DFT results

Within r2SCAN meta-GGA, KGa$_{2}$Bi$_{3}$ in No. 113 is found to have a cell volume per atom of 30.4 Å3/atom. CaAu in No. 221 was studied in DFT (PBE), where its E$_{f}$ equals -0.79 eV atom⁻¹. Within DFT (PBEsol), TiWAlC in No. 187 (with the lattice vectors of HfWAlC) is found to have an average nearest-neighbour interatomic distance of 2.326 Å and a mean distance d$_{avg}$ of the 3 nearest atoms from the Ti site of 2.119 Å. Within r2SCAN meta-GGA, CaN in R-3m is found to have a mass density of 2.88 g/cm³, an energy above the convex hull of competing phases of 413 meV/atom, a cohesive energy E$_{c}$ of 3.88 eV atom⁻¹ and a D(E$_{F}$) of 0.40 per eV per atom. ordered Mg$_{0.625}$Zn$_{0.375}$O in No. 160 (-2.25% biaxial strain parallel to (0001)) was studied in DFT (PBEsol), where its lattice strain Δd/d$_{0}$ of the (0001) planes equals 1.232 %. NbSi in Pnma was studied in r2SCAN meta-GGA, where its magnetization M equals 0.00 μB/atom. Within r2SCAN meta-GGA, ordered Cs$_{0.2}$Na$_{0.2}$Li$_{0.6}$Cl in No. 38 is found to have an ε$_{∞}$ of 2.48, a min. optical phonon freq. (Γ point) of -90 cm^-1 and a max. Gamma-point phonon frequency (incl. LO/TO splitting) of 441 cm^-1. Within r2SCAN+rVV10, HgPdPt$_{3}$S$_{5}$ in No. 5 is found to have a cell volume per atom of 19.4 Å3/atom. zinc-blende ZnO (+1.5% biaxial strain parallel to (001)) was studied in r2SCAN+rVV10, where its total energy per atom referenced to zero strain equals 1.611 meV/atom and its average in-plane normal stress (+ tensile, − compressive) equals 1.369 GPa. ordered Cd$_{0.75}$Hg$_{0.25}$Te in No. 215 was studied in DFT (PBEsol), where its calculated bandgap energy equals 0.25 eV. As measured, Cd0.75Hg0.25Te (alloy, F-43m) has an optical gap of 1.15 eV (film, electrodeposited as x = 0.72, annealed at 300 C with Hg loss, optical absorption). GdCoGa2 in Cmmm was studied in r2SCAN meta-GGA, where its magnetization M equals 0.00 μB/atom. Mo$_{2}$WSe$_{3}$Te$_{3}$ in No. 8 was studied in r2SCAN+D3(BJ), where its E$_{f}$ equals -0.44 eV atom⁻¹. Within r2SCAN+D3(BJ), GaAlN2 in P3m1 (+2.4% biaxial strain in the (0001) plane) is found to have a calculated bandgap energy of 3.15 eV. Within PET-OMAD-S (machine-learned potential), ordered Ga$_{0.5}$Al$_{0.5}$As in No. 166 is found to have a cell volume per atom of 18.4 Å3/atom. Within DFT (PBE), lead bromide iodide in No. 62 is found to have a mass density of 5.63 g/cm³ and a cohesive energy E$_{c}$ of 2.65 eV atom⁻¹. ZrMoN2 in P-6m2 was studied in DFT (PBEsol), where its K$_{0}$ equals 304 GPa. Fe$_{2}$V$_{2}$O$_{7}$ in No. 12 was studied in DFT (PBE), where its mass density equals 4.02 g/cm³, its cohesive energy E$_{c}$ equals 5.73 eV atom⁻¹ and its D(E$_{F}$) equals 0.61 per eV per atom. ordered In$_{0.5}$Ga$_{1.5}$Se$_{3}$ in No. 144 was studied in r2SCAN meta-GGA, where its cell volume per atom equals 26.5 Å3/atom. Within revPBE, Sc$_{2}$AlN$_{3}$ in No. 139 (+4.5% [001] uniaxial strain, lateral dimensions fixed) is found to have a m$_{e}$* of 0.23 m₀. Within r2SCAN+D3(BJ)-ATM, Hf2CO in R3m is found to have a density of states within about 0.2 eV of the Fermi energy of 0.306 states/eV per atom. A two-dimensional structure of indium monosulfide (in-plane ε$_{xx}$ = ε$_{yy}$ = -1%) was studied in PW91, where its m$_{h}$* (harmonic average over directions) equals 0.602 m₀, its total energy per atom referenced to zero strain equals 1.175 meV/atom and its avg. in-plane σ$_{2D}$ (tension > 0) equals -0.365 N/m. Within DFT (PBE), hexagonal molybdenum phosphide is found to have a basal-plane ρλ of 12.76 10⁻¹⁶ Ω m² and a ρ$_{0λ}$ along c of 9.113 10⁻¹⁶ Ω m². Within DFT (PBEsol), Sn$_{3}$PbTe$_{4}$ in No. 221 is found to have a S-wave velocity of the polycrystalline material of 2.063 km s⁻¹ and a Debye temperature Θ$_{D}$ from the average sound velocity of 215.4 K. Within DFT (PBEsol), magnesium sulfide in No. 186 is found to have a K$_{0}$ of 58 GPa. In the lab, MgS (Fm-3m) shows a bulk modulus of 78.9 GPa (powder, high-pressure equation of state). Within DFT-LDA, gamma′-Cu$_{3}$Al is found to have a calculated bandgap energy of 0.00 eV. Within r2SCAN, WS$_{2}$:Nb ([Nb] = 10^20.4 cm⁻³, growth temperature 1000 °C, anion share 0.85) is found to have a decimal logarithm of the hole number density per cubic centimetre of 20.40 and a dopant supersaturation of -0.289 eV. Within r2SCAN meta-GGA, magnesium germanium arsenide in No. 156 is found to have a cell volume per atom of 25.2 Å3/atom. Li2MnO2 in Immm (double counting: following, kelvin: 600) was studied in PBEsol+DMFT at 600 K with no U on the anions, paramagnetic, where its paramagnetic DMFT band gap equals 0.0 eV, its largest long-lived local moment of the paramagnet along a single axis from dynamical mean-field theory equals 3.5 μB and its largest instantaneous local magnetic moment along one axis from DMFT equals 3.61 μB. NbPb$_{3}$SiP in No. 129 was studied in a learned potential, which relaxed it where DFT didn't, where its relaxed volume (MLIP only) equals 22.27 Å3/atom, its E$_{form}$ (relaxed and evaluated with an ML potential) equals -0.283 eV atom⁻¹ and its MLIP E$_{hull}$ (MLIP-relaxed structure) equals 87 meV/atom. Within r2SCAN+rVV10, NaNbN$_{2}$ in No. 227 is found to have a cell volume per atom of 11.4 Å3/atom. Within DFT (PBEsol), NbIr3 in Pm-3m is found to have a cell volume per atom of 14.6 Å3/atom. Measurements on it find a volume of 14.75 Å³/atom (diffraction). KFe$_{2}$F$_{7}$ in No. 139 was studied in r2SCAN meta-GGA, where its calculated bandgap energy equals 2.59 eV.